zincblende GaAs (F-43m), complex of Cu incorporated on the Ga sublattice and H at an interstitial site; DFT-HSE06 (remark: shallow levels aren't counted); highest stable charge 0 e; lowest stable charge -1 e
Mo₂TiVO₈ (Cmmm); PET-OMat-S (machine-learned potential) (remark: not the ground state; doubtful: it relaxed to a cell whose proportions differ from the given one's by over 8%); lowest optical phonon at the zone centre (negative if imaginary) 84.83 cm⁻¹
monolayer SnS₂ stacked on monolayer PbBi₂Te₄; r2SCAN+rVV10 with HSE06 band edges (remark: this method failed a lab check: barrier for holes); hole barrier from the lower sheet into the upper 1.63 eV
NbV₃W (C2/m); DFT-r2SCAN; elastic constant (C46) -21.3 GPa
Bi3O5 (P-1), electrons; HSE06+SOC; Seebeck coefficient at 600 K (doping 1e+18 per cm³) -712 μV/K; Seebeck coefficient at 600 K (doping 1e+19 per cm³) -514 μV/K; Seebeck coefficient at 600 K (doping 1e+20 per cm³) -318 μV/K; Seebeck coefficient at 600 K (doping 1e+21 per cm³) -130 μV/K
Ca₂ZnSbAs (P2₁/m); r2SCAN+rVV10; nearest neighbours (Zn–As) 2.33 Å; nearest neighbours (Zn–Sb) 2.63 Å; nearest neighbours (Ca–As) 2.85 Å
Gd₃AcV₄O₁₆ (C222); DFT-r2SCAN; energy above hull 15 meV/atom; cohesive energy 6.57 eV/atom; density 5.57 g/cm³; formation energy with spin-orbit coupling -3.245 eV/atom
Fr3MoF7 (P4/mbm); r2SCAN+U; mean Bader charge (Fr) 0.94 e; mean Bader charge (Mo) 2.61 e; mean Bader charge (F) -0.78 e
Na₃ScSb₂S₆ (C2/m); DFT-r2SCAN; hole mass (at 2° from a) 0.25 m_e; hole mass (along b) 0.63 m_e; hole mass (at 2° from the normal to the ab plane) 2.3 m_e
wurtzite CdTe (P63mc), +1% uniaxial strain along [0001], other dimensions held; DFT (LDA) (remark: without LO-TO splitting); highest zone-center phonon 151 cm⁻¹; vs observed: unstrained CdTe (F-43m): highest zone-centre phonon 141 cm⁻¹ (Raman scattering)
Ca₂MnIr₄Si₃ (P-4m2); r2SCAN+SOC; orbital moments (spins along c, Mn) 0.028 μB
TeSeO4 (Cc); DFT-r2SCAN; highest phonon frequency 845 cm-1; highest longitudinal phonon frequency at gamma 843 cm-1; mean phonon frequency 335 cm-1; Debye temperature of the mean phonon frequency 643 K; widest phonon gap 20 cm-1; zero point energy 62.3 meV/atom
Mn3NpO6F2 (C2/m); r2SCAN+U; sizes of spin moments (with spin-orbit coupling, Np) 1.23 μB; net spin moment (with spin-orbit coupling) 13.92 μB per formula unit
O1-NiO₂, vacant O site; r2SCAN+rVV10 with HSE06 band edges; zero phonon line (hole capture at charge -1) 1.78 eV; relaxation energy (hole capture at charge -1) 0.20 eV; mean phonon energy (hole capture at charge -1) 52 meV; lower bound on the Huang Rhys factor (hole capture at charge -1) 3.7; classical barrier to nonradiative capture (hole capture at charge -1) 3.18 eV; emission peak if radiative (hole capture at charge -1) 1.58 eV
Sc2Pt2Ag (P4/mbm); DFT-r2SCAN; interband ε2 (3 eV) 12; interband ε2 (5 eV) 8.9
Sc₆CuIn₃ (P2₁/m); DFT-r2SCAN; magnetic moment 0.00 μB per atom